Q: What does r2SCAN meta-GGA give for Mn2Pd5Cu (I4/mmm, No. 139)?
A: The bulk modulus is 161 GPa.

Q: What does r2SCAN meta-GGA give for Fe2Ni8Sn (C2/m, No. 12)?
A: The sizes of spin moments (with spin-orbit coupling, Fe) is 3.10 μB and the net spin moment (with spin-orbit coupling) is 10.24 μB per formula unit.

Task: estimate the DFT (PBEsol) result for BeCd3SeTe3 (P3m1).
Answer: elastic constant C13 31.73 GPa, elastic constant C33 93.41 GPa, elastic constant C44 13.81 GPa, Poisson's ratio (Hill average) 0.341, longitudinal speed of sound in a polycrystal 3.462 km/s and transverse speed of sound in a polycrystal 1.701 km/s

Task: estimate the r²SCAN with spin–orbit coupling result for electron carriers in Al(OH)2Cl·2H2O (C2/c, No. 15).
Answer: Seebeck coefficient at 600 K (doping 1e+18 per cm³) -491 μV/K, Seebeck coefficient at 600 K (doping 1e+19 per cm³) -296 μV/K and Seebeck coefficient at 600 K (doping 1e+20 per cm³) -122 μV/K

Task: estimate the r2SCAN meta-GGA result for 3C-AlN.
Answer: Poisson's ratio (Hill average) 0.240, longitudinal speed of sound in a polycrystal 10.93 km/s, transverse speed of sound in a polycrystal 6.386 km/s and elastic Debye temperature 965.6 K
Measurements on AlN (P63mc) find a longitudinal speed of sound of 10.92 km/s (single crystal, average of measured single-crystal elastic constants) and a Debye temperature of 950 K. Measurements on AlN (hexagonal, P63mc) find a Poisson's ratio of 0.25 (ceramic). Measurements on AlN (wurtzite, P63mc) find a transverse speed of sound of 6333 m/s.

Q: What does r²SCAN and r²SCAN+rVV10 give for gamma-In2Se3 (P61, No. 169)?
A: The highest polar longitudinal frequency is 241 cm-1.

Task: estimate the r²SCAN+rVV10 result for Sc3InN(100) on a KCl(100) substrate (remark: this method failed a lab check: work of separation).
Answer: work of separation 0.697 J/m²

Task: estimate the r²SCAN+rVV10 with HSE06 band edges result for a substitutional Li impurity at the Sr site in SrAu2S2 (I41/amd, No. 141) (in the growth limit that most favours this defect).
Answer: formation energy with Fermi level in mid gap 0.31 eV

Q: What does r2SCAN meta-GGA give for Y3Rh4Zn (R-3m, No. 166)?
A: The states at the Fermi level per eV per atom of its element (Y 4d) is 0.32, the states at the Fermi level per eV per atom of its element (Rh 4d) is 0.20 and the states at the Fermi level per eV per atom of its element (Zn 3d) is 0.007.

Q: What does r2SCAN meta-GGA give for TaSb4 (C2/c) (on the lattice of VSb4) (remark: doubtful: it relaxed to a cell whose proportions differ from the given one's by over 8%)?
A: The density of states within about 0.2 eV of the Fermi level is 0.485 states/eV per atom.

Task: estimate the r2SCAN meta-GGA result for SrCaMg2F8 (I-4, No. 82).
Answer: hole mass (in the ab plane) 12 m_e and hole mass (along c) 10 m_e

Task: estimate the r2SCAN meta-GGA result for CuNiFe2Cr8S16 (R3m, No. 160).
Answer: net moment 0.46 μB/atom

Q: What does r2SCAN meta-GGA give for Ni2RhPt8 (C2/m)?
A: The plasma frequency is 4.31 eV, the rms Fermi velocity is 3.15 ×10⁵ m/s, the resistivity times mean free path is 9.66 ×10⁻¹⁶ Ω m², the lowest plasma frequency is 3.87 eV, the highest plasma frequency is 4.71 eV and the resistivity times mean free path along best axis is 7.90 ×10⁻¹⁶ Ω m².

Q: What does r2SCAN meta-GGA give for CuAsF6 (P-31c, No. 163)?
A: The energy above hull is 96 meV/atom, the cohesive energy is 3.52 eV/atom and the density is 4.15 g/cm³.

Task: estimate the r²SCAN+D4 result for Sb (Imma, No. 74).
Answer: energy of formation 0.01 eV/atom
Experiment gives Sb (amorphous, IV explosive) a formation enthalpy of 2.54 kcal/mol, or 0.11 eV/atom (298 K).

Q: What does r²SCAN+rVV10 with HSE06 band edges give for the 2D heterostructure Bi2Se3/MoTe2 (remark: unreliable, as it has next to no gap; this method failed a lab check: barrier for holes)?
A: The hole barrier from the lower sheet into the upper is 1.12 eV.

Q: What does DFT-LDA give for PuGa (I4/mmm, No. 139) (remark: doubtful: it relaxed to a cell whose proportions differ from the given one's by over 8%)?
A: The calculated band gap is 0.00 eV.

Task: estimate the r2SCAN meta-GGA result for Ti5W3In2 (R-3m).
Answer: calculated band gap 0.00 eV

Q: What does r2SCAN meta-GGA give for Mg4In7Al (P-3m1, No. 164)?
A: The width of hyperbolic range is 0.00 eV and the mean interband ε2 from 800 to 2500 nm is 74.

Q: What does r2SCAN meta-GGA give for YFeAl4 (Pmma, No. 51)?
A: The net moment is 0.00 μB/atom.

Task: estimate the r2SCAN meta-GGA result for Y3Ag2In4 (C2/m).
Answer: electrons per atom (filled shells, In 5p) 2.4 and band centre from the Fermi level (filled shells, In 5p) -2.58 eV

Task: estimate the HSE06 hybrid DFT result for Sr2Mn2O5 (Pbam, No. 55).
Answer: calculated least direct gap 3.15 eV and calculated band gap with spin-orbit coupling 3.14 eV

Q: What does r2SCAN meta-GGA give for PdGa6 (Cmcm, No. 63)?
A: The field gradient Vzz (Pd) is -3.38 ×10²¹ V/m², the field gradient's asymmetry (Pd) is 0.01, the quadrupole coupling size (Pd) is 53.9 MHz and the highest NQR line (Pd) is 16.2 MHz.

Task: estimate the r²SCAN+U result for SrTiVO5 (C2/c, No. 15).
Answer: gap slope with pressure 7.3 meV/GPa, calculated gap slope with log volume -0.84 eV, calculated least direct gap slope with log volume -0.75 eV, log moment slope with log volume 0.21 and hydrostatic bulk modulus 114 GPa

Task: estimate the r2SCAN meta-GGA result for Ho6Co2Al (Immm).
Answer: elastic constant (C11) 109 GPa, elastic constant (C12) 35.1 GPa, elastic constant (C13) 38.7 GPa, elastic constant (C22) 95.2 GPa, elastic constant (C23) 29.2 GPa and elastic constant (C33) 101 GPa

Q: What does r2SCAN meta-GGA give for Zr4Ni3Ir (Pmm2, No. 25)?
A: The permittivity at 633 nm (ε1) is -0.75 and the permittivity at 633 nm (ε2) is 22.

Q: What does HSE06 hybrid DFT give for Ta2NiRh (P2/m, No. 10) (2/2 superlattice)?
A: The energy of formation is -0.34 eV/atom.

Task: estimate the r²SCAN+rVV10 result for AuF2 (Cmce) (at 300 K).
Answer: lattice thermal conductivity (a) 5.5 W/(m K), lattice thermal conductivity (b) 1.1 W/(m K) and lattice thermal conductivity (c) 3.8 W/(m K)

Task: estimate the HSE06 hybrid DFT result for Pt2Au (110) (I4/mmm, No. 139) (5.9 Å thick film).
Answer: density of states within about 0.2 eV of the Fermi level 0.565 states/eV per atom

Q: What does r²SCAN+U+rVV10 give for CrTi2O6 (0001) (P-31m, No. 162)?
A: The work function is 7.77 eV.

Q: What does HSE06 hybrid DFT give for K2CoSi3O8 (P1, No. 1)?
A: The calculated band gap is 4.37 eV.

Q: What does r²SCAN+rVV10 give for C9H7ClF3NO4S (P-1, No. 2)?
A: The shear modulus is 5.1 GPa, the Young's modulus is 13.5 GPa, the Poisson ratio is 0.32, the density is 1.88 g/cm³, the hydrostatic bulk modulus is 11.8 GPa and the universal anisotropy index is 5.1.